First-principles data

Task: estimate the HSE06 result for LiBaTmTe3 (Cmcm, no. 63) (remark: 4f levels left out).
Answer: calculated minimum direct band gap 1.75 eV, calculated SOC-corrected band gap 1.27 eV and calculated direct band gap with SOC 1.61 eV

Task: estimate the GW (G0W0@r²SCAN) result for Li2TaNbO6 (P4mm, no. 99).
Answer: calculated minimum direct band gap 4.16 eV, Z(VBM) 0.75, quasiparticle weight at the conduction band minimum 0.80, calculated SOC-corrected band gap 4.09 eV and calculated direct band gap with SOC 4.15 eV

Q: What does HSE06+D3 give for KAg2PS4 (I-42m, no. 121)?
A: The calculated minimum direct band gap is 2.63 eV.

When Cd3P2 (P42/nmc) is measured, the band gap is 0.55 eV (tetragonal, low (cryogenic) temperature).
Task: estimate the PBE0 result for alpha-Cd3P2 (P4_2/nmc, no. 137).
Answer: calculated minimum direct band gap 1.27 eV

Measurements on BaSF (C2/m) find a band gap of 2.7 eV (optical reflectance).
Task: estimate the HSE06 result for BaSF (C2/m).
Answer: calculated minimum direct band gap 3.68 eV and calculated SOC-corrected band gap 3.65 eV

Q: What does HSE06 give for Sr4CuO5 (Cmcm, no. 63)?
A: The calculated minimum direct band gap is 3.65 eV and the crystal density is 5.10 g/cc.

Q: What does HSE06 give for BiCdNpO6 (P-31c, no. 163)?
A: The calculated minimum direct band gap is 2.04 eV, the calculated SOC-corrected band gap is 1.72 eV and the calculated direct band gap with SOC is 1.72 eV.

Task: estimate the HSE06 result for Na2BaSi2O6 (P2_1, no. 4).
Answer: calculated minimum direct band gap 6.07 eV

Q: What does HSE06+D3 give for Se2O5 (P21/c)?
A: The calculated minimum direct band gap is 4.78 eV, the crystal density is 3.72 g/cc and the ΔE vs. competing phases is 83 meV/atom.

Task: estimate the HSE06 result for AcBiV2O8 (I-4m2).
Answer: calculated minimum direct band gap 4.80 eV, calculated SOC-corrected band gap 4.10 eV and calculated direct band gap with SOC 4.28 eV

Task: estimate the HSE06 result for RbCdPuBr6 (P-31c).
Answer: calculated minimum direct band gap 3.50 eV

Task: estimate the HSE06 result for GdScWO6 (Pna2_1, no. 33).
Answer: calculated minimum direct band gap 4.99 eV, crystal density 7.22 g/cc and ΔE vs. competing phases -13 meV/atom

Q: What does r²SCAN give for NdSm4N5 (I4, no. 79) (remark: 4f levels left out)?
A: The calculated minimum direct band gap is 0.34 eV.

Q: What does HSE06 give for RbGd2Ag3Te5 (Cmcm, no. 63)?
A: The calculated minimum direct band gap is 1.54 eV and the calculated SOC-corrected band gap is 1.37 eV.

In the lab, Pb5S2I6 (C2/m) shows an optical gap of 2.0 eV (approximate value, reflection spectra).
Q: What does G0W0@PBE give for Pb5S2I6 (C2/m) (on the r2SCAN+rVV10 structure)?
A: The calculated minimum direct band gap is 2.56 eV.

Task: estimate the r²SCAN0 result for sulvanite Cu3VS4 (P-43m, no. 215).
Answer: calculated minimum direct band gap 3.26 eV